When Al12Ir6Ba [R-3m] is calculated with r2SCAN meta-GGA, the colour CIELAB (L*) is 70, the colour CIELAB (a*) is -2, the colour CIELAB (b*) is -3 and the colour CIELAB (C*) is 4. When Pd8Sb2Te [C2/m] is calculated with r2SCAN meta-GGA, the theoretical band gap with spin-orbit coupling is 0.00 eV. We ran r2SCAN meta-GGA on ZrCuSiAs-type MnLaAsO (temp. 300 K) and found that its lattice thermal conductivity is 11 W/(m K), its isotopically pure lattice thermal conductivity is 11 W/(m K), its lattice thermal conductivity in 100 nm grains is 6.5 W/(m K), its lattice thermal diffusivity is 5.5 mm²/s, its isochoric heat capacity is 1.95 MJ/(m³ K) and its heat capacity weighted anharmonic linewidth percent of frequency is 1.1. We ran r2SCAN meta-GGA on CuHf4Si3 [Pmm2] and found that its absorption of a small sphere in water (400 to 700 nm) is 13 μm²/μm³ and its absorption of a small sphere in water (700 to 1350 nm) is 5.6 μm²/μm³. We ran r2SCAN with spin–orbit coupling on InNaTe [Cmcm] and found that its r2SCAN gap with the coupling is 0.11 eV. We ran r2SCAN meta-GGA on cubic perovskite ZnRbF3 [Pm-3m] and found that its density is 4.982 g/cm³, its mean distance to the nearest neighbour is 2.224 Å, its lattice constant a is 4.107 Å and its mean distance from the Rb site to its 12 nearest neighbours is 2.904 Å. Measurements on ZnRbF3 (Pm-3m) find a = 4.122 Å. We ran r2SCAN meta-GGA on GaZnCuPt [F-43m] and found that its permittivity at 633 nm (ε1) is -10 and its permittivity at 633 nm (ε2) is 2.4. We ran PBE0+SOC on Cs2Ga2SeTe3 [C2] and found that its theoretical smallest direct gap is 2.679 eV. When p-type conduction in Zn2CuSr2P3 [P6_3/mmc] is calculated with HSE06 with spin–orbit coupling, the Seebeck coefficient at 300 K (doping 1e+18 per cm³) is 459 μV/K, the Seebeck coefficient at 300 K (doping 1e+19 per cm³) is 268 μV/K and the Seebeck coefficient at 300 K (doping 1e+20 per cm³) is 108 μV/K. When AlZn2Ta(221) [P4/mmm] is calculated with r2SCAN meta-GGA, the work function is 4.42 eV. When ThCuRbS3 [Cmcm] (temp. 300 K) is calculated with r2SCAN+rVV10, the median speed (heat carriers along the worst direction) is 1.3 km/s and the median lifetime (heat carriers along the worst direction) is 24 ps. We ran r2SCAN+rVV10 on ordered Mg0.75Hg0.25Po [P-43m] and found that its electron density of states mass is 0.062 m_e, its effective density of conduction states at 300 K is 3.9e+17 per cm³, its distance to the next conduction band is 1.78 eV, its hole mass is 0.74 m_e, its hole density of states mass is 2.5 m_e and its effective density of valence states at 300 K is 1e+20 per cm³. When SrAuZn2Ge [I4mm] is calculated with r2SCAN meta-GGA, the bulk modulus is 73 GPa. When MoNb2O8 [Cmm2] is calculated with DFT (PBEsol) (remark: without LO-TO splitting), the top optical phonon is 939 cm-1. When KFrCl2 [R-3m] is calculated with HSE06 hybrid DFT, the theoretical smallest direct gap is 5.795 eV. We ran r2SCAN+rVV10 on ThPd3Cs2S6 [Fmmm] and found that its energy above hull is 0.0 meV/atom, its cohesive energy is 4.57 eV/atom, its density is 5.23 g/cm³ and its formation energy with spin-orbit coupling is -1.260 eV/atom.